{"formula": "PbCu3O4", "sg": "Pc, No. 7", "xc": "SevenNet-0 (machine-learned potential)", "remark": "doubtful: it relaxed to a cell whose proportions differ from the given one's by over 8%; without LO-TO splitting", "highest phonon wavenumber at q = 0 (without LO–TO splitting) [cm^-1]": 410}
{"formula": "LuTaN2O", "sg": "Pmc21", "xc": "r2SCAN", "remark": "without LO-TO splitting", "highest phonon wavenumber at q = 0 (without LO–TO splitting) [cm^-1]": 931}
{"formula": "Cu(NO3)2", "sg": "Pmn2_1, No. 31", "xc": "r2SCAN", "remark": "without LO-TO splitting", "highest phonon wavenumber at q = 0 (without LO–TO splitting) [cm^-1]": 1529}
{"formula": "Hg3ZnSTe3", "sg": "R3m, No. 160", "xc": "LDA", "remark": "without LO-TO splitting", "highest phonon wavenumber at q = 0 (without LO–TO splitting) [cm^-1]": 279}
{"formula": "Li2BaSnO4", "sg": "I-42m, No. 121", "xc": "MACE-MPA-0 (machine-learned potential)", "remark": "without LO-TO splitting", "highest phonon wavenumber at q = 0 (without LO–TO splitting) [cm^-1]": 595}
{"formula": "WO3", "sg": "R-3c, No. 167", "xc": "r2SCAN", "remark": "has imaginary modes; without LO-TO splitting", "highest phonon wavenumber at q = 0 (without LO–TO splitting) [cm^-1]": 1063}
{"formula": "Ca4RuO6", "sg": "R-3c, No. 167", "xc": "PBEsol+U", "remark": "without LO-TO splitting", "highest phonon wavenumber at q = 0 (without LO–TO splitting) [cm^-1]": 639}
{"formula": "Cr3Ni2", "sg": "P4/mmm", "xc": "LDA", "remark": "doubtful: it relaxed to a cell whose proportions differ from the given one's by over 8%; without LO-TO splitting", "highest phonon wavenumber at q = 0 (without LO–TO splitting) [cm^-1]": 314}
{"formula": "La2YAg", "sg": "I4/mmm, No. 139", "xc": "PET-OMat-S (machine-learned potential)", "remark": "without LO-TO splitting", "highest phonon wavenumber at q = 0 (without LO–TO splitting) [cm^-1]": 121}
{"formula": "La2Ni3MnSn4", "sg": "P-4m2, No. 115", "xc": "PET-OMat-S (machine-learned potential)", "remark": "not the ground state; without LO-TO splitting", "highest phonon wavenumber at q = 0 (without LO–TO splitting) [cm^-1]": 220}
{"formula": "Nb7Au", "sg": "P4/mmm, No. 123", "case": "P = 4 GPa", "xc": "HSE06", "remark": "without LO-TO splitting", "highest phonon wavenumber at q = 0 (without LO–TO splitting) [cm^-1]": 256}
{"formula": "Cu2O", "sg": "Cmcm, No. 63", "measured": "Cu2O (cuprite, Pn-3m): highest zone-centre phonon = 605 cm⁻¹ (single crystal, infrared reflectance with Kramers-Kronig transformation)", "xc": "r2SCAN", "remark": "without LO-TO splitting", "highest phonon wavenumber at q = 0 (without LO–TO splitting) [cm^-1]": 671}
{"formula": "VTi2SiC4", "sg": "P3m1, No. 156", "xc": "MACE-MPA-0 (machine-learned potential)", "remark": "without LO-TO splitting", "highest phonon wavenumber at q = 0 (without LO–TO splitting) [cm^-1]": 656}
{"formula": "B2Sc3N5", "sg": "R3m", "xc": "MACE-MPA-0 (machine-learned potential)", "remark": "without LO-TO splitting", "highest phonon wavenumber at q = 0 (without LO–TO splitting) [cm^-1]": 1034}
{"formula": "Zr3Ta2C5", "sg": "R-3m, No. 166", "xc": "r2SCAN", "remark": "without LO-TO splitting", "highest phonon wavenumber at q = 0 (without LO–TO splitting) [cm^-1]": 671}
{"formula": "CuMg3Zn2", "sg": "Amm2, No. 38", "case": "cell parameters taken from AgMg3Zn2", "xc": "HSE06", "remark": "without LO-TO splitting", "highest phonon wavenumber at q = 0 (without LO–TO splitting) [cm^-1]": 286}
{"formula": "CsK3H4", "sg": "I4/mmm", "xc": "LDA", "remark": "without LO-TO splitting", "highest phonon wavenumber at q = 0 (without LO–TO splitting) [cm^-1]": 772}
{"formula": "Al3P2As", "sg": "I-4m2, No. 119", "xc": "GFN1-xTB (tight binding)", "remark": "without LO-TO splitting", "highest phonon wavenumber at q = 0 (without LO–TO splitting) [cm^-1]": 405}
{"formula": "layered LiCrO2", "sg": "R-3m", "case": "+1.6% uniaxial strain along [0001], other dimensions held", "measured": "unstrained LiCrO2 (R-3m): highest zone-centre phonon = 589 cm⁻¹ (powder, Raman scattering at ambient conditions)", "xc": "PBEsol", "remark": "not the ground state; without LO-TO splitting", "highest phonon wavenumber at q = 0 (without LO–TO splitting) [cm^-1]": 559}
{"formula": "Rb3WO3F3", "sg": "R3, No. 146", "case": "cell parameters taken from K3WO3F3", "xc": "r²SCAN+D3(BJ)", "remark": "without LO-TO splitting", "highest phonon wavenumber at q = 0 (without LO–TO splitting) [cm^-1]": 952}
{"formula": "Be2CuAlTe4", "sg": "I-42m, No. 121", "case": "P = 3 GPa", "xc": "HISS", "remark": "without LO-TO splitting", "highest phonon wavenumber at q = 0 (without LO–TO splitting) [cm^-1]": 510}
{"formula": "TiNbZn2", "sg": "P4/mmm, No. 123", "case": "[100] axis strained uniaxially by -2%", "xc": "r2SCAN", "remark": "without LO-TO splitting", "highest phonon wavenumber at q = 0 (without LO–TO splitting) [cm^-1]": 299}
{"formula": "Mg4YSc3Ir2", "sg": "Amm2, No. 38", "case": "under biaxial strain of -0.75% in the (010) plane", "xc": "PBEsol", "remark": "without LO-TO splitting", "highest phonon wavenumber at q = 0 (without LO–TO splitting) [cm^-1]": 261}
{"formula": "Ag2Sc2S3Se", "sg": "C2, No. 5", "case": "under biaxial strain of +1% in the (001) plane", "xc": "PBEsol", "remark": "without LO-TO splitting", "highest phonon wavenumber at q = 0 (without LO–TO splitting) [cm^-1]": 349}
{"formula": "hexagonal Gd(OH)3", "measured": "Gd(OH)3 (P63/m): highest zone-centre phonon = 3615 cm⁻¹ (nanostructure, FTIR)", "xc": "r2SCAN", "remark": "without LO-TO splitting", "highest phonon wavenumber at q = 0 (without LO–TO splitting) [cm^-1]": 3797}
{"formula": "ScZr5", "sg": "P-62m, No. 189", "xc": "PBEsol", "remark": "without LO-TO splitting", "highest phonon wavenumber at q = 0 (without LO–TO splitting) [cm^-1]": 219}
{"formula": "ZnCrTeO6", "sg": "P-31c, No. 163", "xc": "r2SCAN", "remark": "without LO-TO splitting", "highest phonon wavenumber at q = 0 (without LO–TO splitting) [cm^-1]": 730}
{"formula": "Hf3SiO8", "sg": "P-43m, No. 215", "xc": "r2SCAN", "remark": "without LO-TO splitting", "highest phonon wavenumber at q = 0 (without LO–TO splitting) [cm^-1]": 829}
{"formula": "CaLaRh4Ge4", "sg": "P4/mmm, No. 123", "xc": "PBEsol", "remark": "without LO-TO splitting", "highest phonon wavenumber at q = 0 (without LO–TO splitting) [cm^-1]": 264}
{"formula": "ZrAs2O6F2", "sg": "P-3m1, No. 164", "xc": "HSE06+D3", "remark": "without LO-TO splitting", "highest phonon wavenumber at q = 0 (without LO–TO splitting) [cm^-1]": 1047}
{"formula": "BSF", "sg": "P6_3mc, No. 186", "xc": "HSE06+D3", "remark": "without LO-TO splitting", "highest phonon wavenumber at q = 0 (without LO–TO splitting) [cm^-1]": 1321}
{"formula": "monoclinic Y2O3", "measured": "Y2O3 (Ia-3): highest zone-centre phonon = 592 cm⁻¹ (powder, Raman)", "xc": "r2SCAN", "remark": "without LO-TO splitting", "highest phonon wavenumber at q = 0 (without LO–TO splitting) [cm^-1]": 612}